First-principles data

Cu2InAlS4 in I-4, electrons
functional: HSE06+SOC
peak thermoelectric power factor per relaxation time at 300 K: 1.9 ×10¹⁰ W/(m K² s)
peak thermoelectric power factor per relaxation time at 600 K: 5.1 ×10¹⁰ W/(m K² s)
peak thermoelectric power factor per relaxation time at 900 K: 8.9 ×10¹⁰ W/(m K² s)

FeCo in Fd-3m
functional: r2SCAN
G: 109 GPa
E: 276 GPa
Poisson's ratio: 0.27
D$_{calc}$: 8.40 g/cm³
K: 198 GPa
universal elastic anisotropy index: 0.52
experimental value: FeCo (wairauite, Pm-3m): density = 8.2 g/cm³; FeCo (Pm-3m): bulk modulus = 188 GPa (300 K)

rhombohedral Al12 Ca1 Pt6 in R-3m
functional: r2SCAN
main component V$_{zz}$ of the EFG tensor at Ca: -1.94 ×10²¹ V/m²
calcium electric field gradient (EFG) asymmetry parameter: 0.00
magnitude of the Ca quadrupole coupling constant: 1.91 MHz
maximum calcium nuclear quadrupole resonance (NQR) frequency: 0.410 MHz

rhombohedral As1 Cl6 Ga1 in R-3
functional: optB88-vdW
remark: doubtful: it includes the strain energy of another functional's geometry
formation energy: -0.97 eV per atom

PdAg2S in Cmcm
functional: r2SCAN
formation energy: -0.20 eV per atom

rhombohedral Cr1 S8 Ti4 in R-3m
functional: r2SCAN
magnetization: 0.14 T
electron spin polarisation at ε$_{F}$: 22 %

orthorhombic As1 Au1 K2 in Cmcm
functional: r2SCAN+rVV10
main component V$_{zz}$ of the EFG tensor at K: -1.03 ×10²¹ V/m²
potassium electric field gradient (EFG) asymmetry parameter: 0.66
magnitude of the K quadrupole coupling constant: 1.50 MHz
maximum potassium nuclear quadrupole resonance (NQR) frequency: 0.805 MHz
main component V$_{zz}$ of the EFG tensor at As: -10.4 ×10²¹ V/m²
arsenic electric field gradient (EFG) asymmetry parameter: 0.11

tetragonal Au1 Pt12 Sb3 in P4/mmm
functional: r2SCAN
formation energy: -0.13 eV per atom

monoclinic N7 Na1 P4 in C2/c, evaluated at temperature T = 300 K
functional: r2SCAN
frequency at 50% cumulative lattice thermal conductivity for 100 nm grains: 141 cm⁻¹
frequency at 90% cumulative lattice thermal conductivity for 100 nm grains: 418 cm⁻¹

monoclinic Al1 Co1 H2 O4 in Pm
functional: HSE06
computed energy gap: 4.51 eV

orthorhombic Cd1 Hg1 Mg1 S3 in C222
functional: HSE06
volume: 24.7 Å³/atom

chalcopyrite ZnSiSb$_{2}$, antimony-site vacancy
functional: DD-RSH-CAM
ε(-/2-) − E$_{v}$: 0.87 eV
E$_{c}$ − ε(-/2-): 0.22 eV

β-barium tetraborate, holes
functional: r2SCAN+SOC
600 K Seebeck coefficient when doped to 1e+18 carriers per cubic centimeter: 782 μV/K
600 K Seebeck coefficient when doped to 1e+19 carriers per cubic centimeter: 584 μV/K
600 K Seebeck coefficient when doped to 1e+20 carriers per cubic centimeter: 385 μV/K
600 K Seebeck coefficient when doped to 1e+21 carriers per cubic centimeter: 184 μV/K

monoclinic Al3 C3 Nb4 Zr2 in C2/c
functional: r2SCAN
electronic density of states at the Fermi level N(E$_{F}$): 0.37 per eV per atom

orthorhombic B4 Ir1 La2 Rh4 in Fmmm
functional: r2SCAN
La-5d N(E$_{F}$) per eV per La atom: 0.56
La-4f N(E$_{F}$) per eV per La atom: 0.10
Rh-4d N(E$_{F}$) per eV per Rh atom: 0.27
Ir-5d N(E$_{F}$) per eV per Ir atom: 0.39
B-2p N(E$_{F}$) per eV per B atom: 0.16

orthorhombic Sb3 Sn1 in Pmm2
functional: r2SCAN+rVV10
ε$_{2}$ at 3 eV excluding the intraband (Drude) term: 8.9
ε$_{2}$ at 5 eV excluding the intraband (Drude) term: 4.3

monoclinic Cu1 Mn1 Te4 in P2$_{1}$/c
functional: HSE06
computed energy gap: 0.00 eV

monoclinic Na4 Ni1 O6 Rh1 in C2
functional: r2SCAN+U
m$_{e}$*[010]: 1.2 m0
electron m* at 6° relative to the a axis: 3.1 m0
effective mass of electrons at an angle of 6° to the normal of the ab plane: 16 m0

rutile (titanium(IV) oxide), titanium-site vacancy complexed with hydrogen in an interstitial position
functional: HSE06
remark: sensitive to the host's soft mode; the host may rearrange around v_Ti–H_i(0)
metastable ε(0/-) − E$_{v}$: 1.18 eV
metastable E$_{c}$ − ε(0/-): 2.20 eV

rhombohedral Ag1 Cl6 V1 in R-3
functional: r2SCAN
average Bader charge of Ag: 0.75 e
average Bader charge of V: 1.97 e
average Bader charge of Cl: -0.45 e

Be6TeS5 in P3m1
functional: r2SCAN
D$_{calc}$: 3.00 g/cm³
energy above the lowest-energy combination of other phases: 82 meV atom⁻¹
cohesive energy of the solid: 4.33 eV per atom

tetragonal Fe2 Pd1 Pt1 in P4/mmm, biaxial ε$_{∥}$ = +1.6%, (001) plane
functional: HSE06
magnetization M: 1.87 μB per atom

cubic Ge1 Nb1 Rh1 in F-43m, silicon at the germanium position, optimal growth conditions for forming the defect
functional: r2SCAN with HSE06 band edges
formation energy at the VBM for charge state 0: 0.67 eV

tetragonal In2 Rh1 Ru1 in P4/mmm, 99Ru Mössbauer spectrum
functional: r2SCAN
Ru Mössbauer isomer shift with respect to ruthenium metal: -0.81 mm/s
electric quadrupole interaction parameter eQV_zz for ruthenium: -0.26 mm/s
main component V$_{zz}$ of the EFG tensor at Ru: -3.30 ×10²¹ V/m²
ruthenium electric field gradient (EFG) asymmetry parameter: 0.00